Computed values

Compound; Space group; System; Functional; Remark; Result; expt.
CaBiSbF8; #8; -; TM; -; theoretical lowest direct band-gap energy E_dir 4.872 eV; -
Zr5TiAu2; #115; -; DFT (r2SCAN); -; "d_NN(Zr–Zr) 2.70 angstrom; d_NN(Zr–Ti) 2.73 angstrom; d_NN(Zr–Au) 3.03 angstrom"; -
Si (111)/Hf5Si3 interface, with interfacial Ga; -; -; DFT (r2SCAN); -; energy per unit interface area 0.98 J m-2; -
NiFe2I6Br2; #147; -; hybrid DFT (HSE06); -; theoretical band gap E_g 1.81 eV; -
Ba4ZrTi2SnO12; #166; -; hybrid DFT (HSE06); -; theoretical band gap E_g 4.28 eV; -
Ni3Pt5P3; I41md; (107) surface, no spin; DFT (r2SCAN); -; E_surf 1.29 J m-2; -
LiVOF3; P21; -; r2SCAN+U; -; bulk elastic modulus 44 GPa; -
La3TiO6; #2; -; r2SCAN+U; -; "density 5.76 g/cm^3; formation energy with respect to competing phases 71 meV/atom"; -
wolframite-type magnesium molybdate; -; Cr_Mo center, 1-in-4 replacement; hybrid DFT (HSE06); -; "lattice parameter a 4.669 angstrom; lattice parameter b 5.683 angstrom; length of lattice vector c 4.819 angstrom; ⟨d_NN⟩ (dopant site, 4-fold coordination) 1.695 angstrom; change in average atomic volume -1.799 %"; -
Mg3HgTe4; #215; P = 6 GPa; hybrid DFT (HSE06); -; volume per atom 30.2 A^3/atom; -
GaAl3P4; #215; V_Ga⁰ center, Ga-rich; DFT (r2SCAN); -; ΔE_f 4.97 eV; -
Tl2Ag2PtO6; #12; -; r2SCAN shifted to the HSE06 gap; -; "refractive index n (λ → ∞) 2.42; ε_∞ 5.84; 589 nm refractive index 2.66; long-wavelength Δn 0.270; birefringence at a wavelength of 589 nm 0.366; direct-transition absorption onset at α = 1 × 10⁴ cm⁻¹ 2.06 eV"; -
NaAgPb2Br6; #146; -; r2SCAN+rVV10; -; formation enthalpy -1.04 eV per atom; -
VRuAg2; P4/nmm; -; DFT (r2SCAN); -; "imaginary dielectric function ε_2 (interband only) at 0.5 eV 79; imaginary dielectric function ε_2 (interband only) at 0.75 eV 62; imaginary dielectric function ε_2 (interband only) at 1 eV 46; imaginary dielectric function ε_2 (interband only) at 1.25 eV 52; imaginary dielectric function ε_2 (interband only) at 1.5 eV 31; imaginary dielectric function ε_2 (interband only) at 2 eV 24"; -
RbCuInCl6; #5; -; r2SCAN+rVV10; -; magnetisation μ_0M 0.045 T; -
HfPd3Pt4; #71; -; DFT (r2SCAN); -; "per-atom electron population of the occupied Hf(5d) states 2.8; barycentre of the filled part of the Hf 5d band referenced to the Fermi energy -3.51 eV; per-atom electron population of the occupied Pd(4d) states 9.2; barycentre of the filled part of the Pd 4d band referenced to the Fermi energy -3.19 eV; per-atom electron population of the occupied Pt(5d) states 9.0; barycentre of the filled part of the Pt 5d band referenced to the Fermi energy -3.11 eV"; -
germanium(II) oxide; #12; spin polarisation off; r2SCAN+rVV10; -; volume per atom 15.9 A^3/atom; -
manganese tellurite; #62; -; r2SCAN+U; -; "modulus of elasticity in shear 45 GPa; modulus of elasticity 114 GPa"; -
K3In4Br8; #12; -; hybrid DFT (HSE06); -; theoretical lowest direct bandgap 0.94 eV; -
beta-vanadia; #11; ε_biax = +2.4% in the (001) plane; DFT-LDA; -; "energy relative to the unstrained structure 11.20 meV/atom; mean in-plane stress σ_∥ (positive = tensile) 6.720 GPa"; -
Na2VO3; C2/m; -; DFT (r2SCAN); -; "density 3.74 g/cm^3; formation energy with respect to competing phases 72 meV/atom; cohesive energy (E_coh) 4.85 eV per atom"; -
SrSnF6; #225; F_i center, in the growth limit that most favours this defect; r2SCAN with HSE06 band edges; -; midgap formation energy 0.79 eV; -
ilmenite-type potassium metaantimonate; -; -; r2SCAN+rVV10; -; magnetic moment 0.00 μ_B/atom; -
CsFe12Si16O48; C2; -; r2SCAN+U+rVV10; -; volume per atom 12.8 A^3/atom; -
yttrium metaborate; #29; -; hybrid DFT (HSE06); -; "theoretical lowest direct bandgap 7.38 eV; theoretical band-gap energy (incl. SOC) 7.22 eV"; -
BaSr2LaPt; #123; -; DFT (r2SCAN); -; "reflectance at 450 nm 44 %; reflectance at 550 nm 53 %; reflectance at 633 nm 51 %; reflectance at 650 nm 52 %"; -
calcite-type InBO3; R-3c; -; hybrid DFT (HSE06); -; theoretical band gap E_g 4.70 eV; band gap 5.4 eV (powder)
Pm-3m HoHg(100) on P4/mbm RbAlF4(001); -; -; r2SCAN+rVV10; this method failed a lab check: work of separation; ideal work of separation 0.209 J m-2; -
ZrPdPtZn; #119; -; DFT (r2SCAN); -; "Drude plasma energy ħΩ_p 2.40 eV; Fermi velocity v_F (rms) 3.63 ×10⁵ m/s; ρ·λ 35.8 ×10⁻¹⁶ Ω m²; ħω_p,min 1.48 eV; maximum plasma frequency 2.74 eV; ρλ product along the best axis 29.2 ×10⁻¹⁶ Ω m²"; -
Ni2Rh3O8; #12; -; r2SCAN+U; -; max. atomic-sphere spin moment m_s 1.63 μ_B; -
LaCo2B2C; #139; -; DFT (r2SCAN); -; "imaginary dielectric function ε_2 (interband only) at 0.5 eV 16; imaginary dielectric function ε_2 (interband only) at 0.75 eV 29; imaginary dielectric function ε_2 (interband only) at 1 eV 31; imaginary dielectric function ε_2 (interband only) at 1.25 eV 31; imaginary dielectric function ε_2 (interband only) at 1.5 eV 31; imaginary dielectric function ε_2 (interband only) at 2 eV 24"; -
Y4SnWS2; P2/m; -; DFT (r2SCAN); -; volume per atom 23.8 A^3/atom; -